* germanium(IV) selenide (GeSe2) (space group P-3m1, No. 164): HSE06+D3 cell volume per atom 21.5 Å^3/atom
* TiNb4 (space group R-3m): r²SCAN cell volume per atom 17.8 Å^3/atom
* B1 tantalum(IV) carbide, +3% uniaxial strain along [110]: HSEsol cell volume per atom 11.0 Å^3/atom; vs measured: unstrained TaC (Fm-3m): volume 11.04 Å³/atom (diffraction)
* BeCd5Se2Te4 (space group P3m1): r²SCAN cell volume per atom 31.0 Å^3/atom